tetragonal Zr4CoAg in P4/mmm, (110) surface plane, slab thickness = 6.8 Å
functional: PBEsol+DMFT
electronic heat capacity coefficient γ: 24.324 mJ/(mol K²)

tetragonal La3Cu2 in P4/mbm
functional: r2SCAN
energy above hull: 59 meV/atom
cohesive energy: 3.99 eV/atom
states at Fermi level: 1.06 per eV per atom
unenhanced Sommerfeld coefficient: 12.50 mJ/(mol K²)
density: 6.71 g/cm³

PtCu3 in Pmmm
functional: r2SCAN
lowest optical phonon at the zone centre (negative if imaginary): 100.0 cm⁻¹
mean linear thermal expansion coefficient at 300 K: 12.38 10⁻⁶/K
mean Grüneisen parameter at 300 K: 2.166
heat capacity at constant pressure at 300 K: 98.04 J/(mol K)
entropy at 298.15 K: 138.24 J/(mol K)

hexagonal Mo2AuC in P63/mmc
functional: PBEsol+DMFT
electronic heat capacity coefficient γ: 6.468 mJ/(mol K²)

Ba2SrOsO6 in I4/m
functional: r2SCAN
energy above hull: 0.0 meV/atom
cohesive energy: 5.55 eV/atom
states at Fermi level: 0.38 per eV per atom
unenhanced Sommerfeld coefficient: 9.1 mJ/(mol K²)
density: 6.89 g/cm³
formation energy with spin-orbit coupling: -2.454 eV/atom

rhombohedral LiHoSe2 in R-3m
functional: r2SCAN
vibrational entropy (50 K): 17.6 J/(mol K)
vibrational entropy (100 K): 54.8 J/(mol K)
vibrational entropy (200 K): 112.0 J/(mol K)
vibrational entropy (298 K): 149.6 J/(mol K)
vibrational entropy (600 K): 217.6 J/(mol K)
vibrational entropy (1000 K): 268.4 J/(mol K)

tetragonal BaRh2B2 in I4/mmm
functional: PBEsol+DMFT
electronic heat capacity coefficient γ: 3.070 mJ/(mol K²)

rutile-type RhO2
functional: r2SCAN
vibrational entropy (50 K): 1.2 J/(mol K)
vibrational entropy (100 K): 7.2 J/(mol K)
vibrational entropy (200 K): 25.5 J/(mol K)
vibrational entropy (298 K): 43.5 J/(mol K)
vibrational entropy (600 K): 85.8 J/(mol K)
vibrational entropy (1000 K): 121.8 J/(mol K)
expt.: standard entropy = 45.12 J/(mol K) (298.15 K, second-law value from solid-state emf at 850-1050 K)